Simulation summary

Formula & Symmetry & System & experimental value & Functional & Remark & Result \\
\hline
elemental silicon & - & - & volume 20.02 Å³/atom (diffraction) & LDA & - & volume 19.7 Å³/atom \\
ZnPdPt$_{2}$O$_{6}$ & #65 & - & - & PBEsol, Reuss's bound at 300 K & - & Reuss bulk modulus at 300 K by PBEsol 206 GPa \\
Na$_{2}$ZnCo$_{2}$O$_{5}$ & #147 & - & - & r2SCAN & the magnetic order is undecided & magnetic moment 0.01 μB/atom \\
Nb$_{2}$Sn$_{5}$ & #2 & - & - & r2SCAN & - & magnetic moment 0.00 μB/atom \\
Ac7Pt4As6 & R-3m & - & - & r2SCAN & - & density 9.67 g/cm³; energy above competing phases 5 meV/atom; cohesive energy 5.33 eV/atom; states at Fermi level 0.24 per eV per atom \\
GaAlN$_{2}$ & #156 & (0001)-plane biaxial strain: -1.2% & - & PET-OMat-S (machine-learned potential) & - & volume 11.0 Å³/atom \\
β-diuranium trinitride & - & - & density 12.46 g/cm³ (β, La2O3 type, X-ray density) & r2SCAN & - & density 12.54 g/cm³; cohesive energy 6.70 eV/atom; states at Fermi level 0.35 per eV per atom \\
Na2GeVO5 & P4/nmm & - & - & r2SCAN+U & - & density 3.70 g/cm³; energy above competing phases -1 meV/atom \\